{"compound": "C₅H₁₀N₂O₆", "space_group": "P2₁", "method": "r²SCAN+D3(BJ)", "lattice constant b [Å]": 6.861, "lattice constant c [Å]": 8.976, "density [g/cm³]": 1.616, "mean distance to the nearest neighbour [Å]": 1.087, "β of the conventional cell [°]": 95.00, "shortest distance from O to its first shell of neighbours [Å]": 0.992, "observed": "a = 6.641, b = 6.916, c = 9.05 Å (80 K, X-ray diffraction, on the paper's own axes)"}